DFT results

* CrMnCoGa (F-43m): r2SCAN volume 12.8 Å³/atom
* Ca2LaNbO6 (R3): LDA volume 13.7 Å³/atom
* Sr2CoRuO6 (C2/m): r2SCAN+U volume 12.0 Å³/atom
* CuAuIn2Te4 (I-4): r2SCAN+rVV10 volume 31.2 Å³/atom
* ScSeCl (F-43m): HSE06 volume 22.5 Å³/atom
* Tl2HfCl2Br4 (C2/m): r2SCAN volume 31.4 Å³/atom
* CsLiLa2Se4 (Cmcm): r2SCAN+rVV10 volume 30.9 Å³/atom
* LaSn4 (Imma): r2SCAN volume 28.1 Å³/atom
* ScPt2Al (Fm-3m): r2SCAN volume 16.0 Å³/atom
* TaCo2Ga (I4/mmm): MACE-MPA-0 (machine-learned potential) volume 13.0 Å³/atom; vs experimental value: TaCo2Ga (Fm-3m): volume 12.99 Å³/atom (diffraction)
* NaBaAgSnSe4 (I-4): r2SCAN+rVV10 volume 28.5 Å³/atom
* CsSbClF3 (Pbca): r2SCAN volume 23.5 Å³/atom; vs experimental value: CsSbClF3 (I-42m): volume 23.79 Å³/atom (diffraction)
* PtCu3Zn (C2/m): vdW-DF-C09 volume 12.6 Å³/atom
* Sc(OCN)(OH)2 (Ima2): HSE06 volume 13.3 Å³/atom
* Cs2PbF6 (P-3m1), at 6 GPa: vdW-DF3-opt2 volume 16.8 Å³/atom
* K3TaSe3S (Cm): N12 volume 32.6 Å³/atom
* GdV0.375Ga0.625O3 (Pnma), configurationally random alloy: r2SCAN+U volume 11.3 Å³/atom
* C12H12CoN10O10S2 (P-1): r2SCAN+rVV10 volume 10.5 Å³/atom; vs experimental value: volume 11.17 Å³/atom (293 K, diffraction)
* C5H12N2O3 (P2/c): r2SCAN+rVV10 volume 8.0 Å³/atom; vs experimental value: volume 8.53 Å³/atom (100 K, diffraction)
* Ba2WO2N2 (C2/m): r2SCAN volume 18.8 Å³/atom
* MoTe2 (Pnnm): r2SCAN volume 23.9 Å³/atom; vs experimental value: MoTe2 (P63/mmc): volume 24.96 Å³/atom (diffraction)
* Ba6RhPtAg2 (P21/c): r2SCAN volume 39.8 Å³/atom
* Co2NiPt (I-4m2): r2SCAN volume 12.0 Å³/atom
* Ti3Si2 (P4/mbm): r2SCAN volume 15.1 Å³/atom